Calculations on Nb4GaB (space group Cmcm) with r²SCAN yield a bulk modulus of 195 GPa.

Calculations on monoclinic PdGeSe4 (space group No. 10) with r2SCAN+rVV10 yield a bulk modulus of 36 GPa.

Calculations on PbICl (space group Pnma) with r2SCAN+rVV10 yield a bulk modulus of 25 GPa.

With r²SCAN, we obtain for hexagonal MoZr6Te2 (space group No. 189) a bulk modulus of 113 GPa.

With r²SCAN, we obtain for hexagonal Rh3ScB2 (space group No. 191) a bulk modulus of 233 GPa.

With HISS, we obtain for trigonal TiInNaF6 (space group No. 149) a bulk modulus of 22 GPa.

With r²SCAN, we obtain for tetragonal Al2Ga2Ba (space group No. 139) a bulk modulus of 57 GPa.

Calculations on triclinic zirconium dibromide (space group No. 2) with r2SCAN+rVV10 yield a bulk modulus of 27 GPa.

With HSE, we obtain for IrPt2Sn (space group P4/mmm) a bulk modulus of 252 GPa.

Experiment gives WB (I41/amd) a bulk modulus of 381 GPa (powder, radial X-ray diffraction in a diamond anvil cell to 36 GPa). With r²SCAN, we obtain for WB (space group Fm-3m) a bulk modulus of 319 GPa.

Calculations on orthorhombic Co5Si (space group No. 65) with r²SCAN yield a bulk modulus of 183 GPa.

With GGA-PBEsol, we obtain for trigonal OsBaAsO6 (space group No. 149) (remark: not the ground state; doubtful) a bulk modulus of 102 GPa.

Calculations on AlInGa2S4Se2 (space group P1) with GGA-PBEsol (remark: doubtful: it relaxed to a cell whose proportions differ from the given one's by over 8%) yield a bulk modulus of 31 GPa.

With GGA-PBEsol, we obtain for orthorhombic Ni3MgSi2 (space group No. 44) a bulk modulus of 153 GPa.

With r²SCAN, we obtain for SrCu4Ga4 (space group I4/m) a bulk modulus of 84 GPa.

Calculations on tetragonal La5P4S (space group No. 139) with r2SCAN+rVV10 yield a bulk modulus of 80 GPa.

Calculations on tetragonal Al5PdTi (space group No. 123) with SevenNet-0 (machine-learned potential) yield a bulk modulus of 107 GPa.

With r2SCAN+U, we obtain for trigonal Ce2CsCl6 (space group No. 162) a bulk modulus of 10 GPa.

With r²SCAN, we obtain for Sc6SbTe2 (space group Pnma) a bulk modulus of 73 GPa.

Calculations on tetragonal ZrYAsS (space group No. 129) with r²SCAN yield a bulk modulus of 103 GPa.

Calculations on ThCo2Ga3 (space group P6/mmm) with r²SCAN yield a bulk modulus of 131 GPa.

Calculations on La4Bi2O (space group I4/mmm) with r2SCAN+rVV10 yield a bulk modulus of 66 GPa.

Calculations on Co2As2O7 (space group Cm) with r2SCAN+U yield a bulk modulus of 108 GPa.

Calculations on monoclinic TaCsOCl4 (space group No. 5) with SevenNet-0 (machine-learned potential) yield a bulk modulus of 11 GPa.